Task: give the experimental result for Tm2O3 (I213, 80 atoms per cell, diffraction).
Answer: volume of the unit cell 1164 Å³, or 14.55 Å³ per atom

Task: give the experimental result for Bi2Sr2Ca2Cu3O10 (BSCCO-2223, I4/mmm, Z = 2).
Answer: volume of the unit cell 538.2 Å³, or 14.16 Å³ per atom

Task: give the experimental result for YNi2Si2 (I4/mmm, 10 atoms per cell, powder, X-ray diffraction).
Answer: volume of the unit cell 149.7 Å³, or 14.97 Å³ per atom

Task: give the experimental result for Yb2InGe2 (P4/mbm, 10 atoms per cell, 120 K, diffraction).
Answer: volume of the unit cell 223 Å³, or 22.30 Å³ per atom

Task: give the experimental result for FeO (face-centered cubic, Fm-3m, 8 atoms per cell).
Answer: volume of the unit cell 78.4 Å³, or 9.80 Å³ per atom

Task: give the experimental result for C14H22N2NiO4S4 (P-1, Z = 1, 100 K, diffraction).
Answer: volume of the unit cell 476 Å³, or 10.13 Å³ per atom

Task: give the experimental result for LaZnAsO (P4/nmm, 8 atoms per cell, powder, X-ray diffraction).
Answer: volume of the unit cell 152.8 Å³, or 19.10 Å³ per atom

Task: give the experimental result for Mn3P (Fe3P type, I-4, Z = 8).
Answer: volume of the unit cell 388.5 Å³, or 12.14 Å³ per atom

Task: give the experimental result for SrBe3O4 (P-62c, 16 atoms per cell, diffraction).
Answer: volume of the unit cell 163.4 Å³, or 10.21 Å³ per atom

Task: give the experimental result for Cs2LiEuBr6 (elpasolite (cubic K2NaAlF6 type), Fm-3m, Z = 4, powder X-ray diffraction).
Answer: volume of the unit cell 1373 Å³, or 34.32 Å³ per atom

Q: What volume of the unit cell has been measured for CeGeRh (Pnma, 12 atoms per cell, diffraction)?
A: 236.3 Å³, or 19.69 Å³ per atom.

Q: What volume of the unit cell has been measured for NdMn2Si2 (I4/mmm, 10 atoms per cell, diffraction)?
A: 171.7 Å³, or 17.17 Å³ per atom.

Q: What volume of the unit cell has been measured for ZrTe2Cl12 (R-3c, hexagonal axes, 270 atoms per cell, diffraction)?
A: 7866 Å³, or 29.13 Å³ per atom.

Task: give the experimental result for YMn2Ge2 (CeAl2Ga2 type, I4/mmm, 10 atoms per cell).
Answer: volume of the unit cell 173.7 Å³, or 17.37 Å³ per atom

Q: What volume of the unit cell has been measured for SiO2 (low quartz (trigonal), P3121, Z = 3, low-temperature form, called beta in source)?
A: 112.7 Å³, or 12.53 Å³ per atom.

Task: give the experimental result for TaCo2 (MgCu2 type, Fd-3m, 24 atoms per cell).
Answer: volume of the unit cell 309.6 Å³, or 12.90 Å³ per atom

Task: give the experimental result for Sc6IrTe2 (P-62m, Z = 1, polycrystal, 1.5 K, neutron diffraction).
Answer: volume of the unit cell 195.8 Å³, or 21.75 Å³ per atom

Q: What volume of the unit cell has been measured for CeC (NaCl type, Fm-3m, Z = 4)?
A: 135 Å³, or 16.88 Å³ per atom.

Task: give the experimental result for Cr(H2O)6Cl3 (J2_2 type, R-3c, hexagonal axes, Z = 6).
Answer: volume of the unit cell 1466 Å³, or 11.10 Å³ per atom

Q: What volume of the unit cell has been measured for UO2 (fluorite, Fm-3m, 12 atoms per cell, single crystal X-ray diffraction)?
A: 163.7 Å³, or 13.64 Å³ per atom.

Q: What volume of the unit cell has been measured for TmAg(PSe3)2 (P-31c, 20 atoms per cell, 298 K, powder X-ray diffraction)?
A: 501.3 Å³, or 25.06 Å³ per atom.

Q: What volume of the unit cell has been measured for CsGaCl4 (Pnma, 24 atoms per cell, diffraction)?
A: 765.9 Å³, or 31.91 Å³ per atom.

Q: What volume of the unit cell has been measured for CoSe2 (Pa-3, 12 atoms per cell)?
A: 201.1 Å³, or 16.76 Å³ per atom.

Q: What volume of the unit cell has been measured for CeAgSb2 (P4/nmm, Z = 2, diffraction)?
A: 204.2 Å³, or 25.53 Å³ per atom.

Q: What volume of the unit cell has been measured for Cs2NaSmBr6 (cubic elpasolite (K2NaAlF6 type), Fm-3m, Z = 4)?
A: 1479 Å³, or 36.97 Å³ per atom.

Q: What volume of the unit cell has been measured for FeSb2O4 (P42/mbc, Z = 4, diffraction)?
A: 436.3 Å³, or 15.58 Å³ per atom.

Task: give the experimental result for Mg (P63/mmc, 2 atoms per cell, diffraction).
Answer: volume of the unit cell 47.59 Å³, or 23.79 Å³ per atom

Q: What volume of the unit cell has been measured for TiCoO3 (ilmenite, R-3, hexagonal axes, 30 atoms per cell)?
A: 309.7 Å³, or 10.32 Å³ per atom.

Q: What volume of the unit cell has been measured for Cs2U2Mo3O16 (P42/n, Z = 4, 293 K, diffraction)?
A: 1673 Å³, or 18.19 Å³ per atom.

Q: What volume of the unit cell has been measured for AgTlI2 (tetragonal, I4/mcm, 16 atoms per cell, powder)?
A: 532.8 Å³, or 33.30 Å³ per atom.

Task: give the experimental result for K2MgV2O7 (P42/mnm, 48 atoms per cell, diffraction).
Answer: volume of the unit cell 797.7 Å³, or 16.62 Å³ per atom

Task: give the experimental result for CuAsPbS3 (Pmn21, 24 atoms per cell, diffraction).
Answer: volume of the unit cell 539.7 Å³, or 22.49 Å³ per atom